Simulation summary

Q: What does r2SCAN+rVV10 give for Nb3BiTe3 in #176?
A: The bulk modulus is 68 GPa.

Task: estimate the MACE-MPA-0 (machine-learned potential) result for CuHg2GaTe4 in Cm.
Answer: bulk modulus 37 GPa

Task: estimate the optB86b-vdW result for KF in Fm-3m.
Answer: bulk modulus 34 GPa
Measurements on it find a bulk modulus of 34.2 GPa (4.2 K).

Task: estimate the r2SCAN result for Co5Mg2SiB2 in #127.
Answer: bulk modulus 209 GPa

Task: estimate the r2SCAN result for Hf2Ga3 in Fdd2.
Answer: bulk modulus 129 GPa

Q: What does MACE-MPA-0 (machine-learned potential) give for ordered Rb0.5Na0.5Mg0.5Cd0.5Bi in #25?
A: The bulk modulus is 17 GPa.

Q: What does r2SCAN give for Ir2La2O7 in #74?
A: The bulk modulus is 193 GPa.

Q: What does SG4 give for Pd4TaW in #123?
A: The bulk modulus is 225 GPa.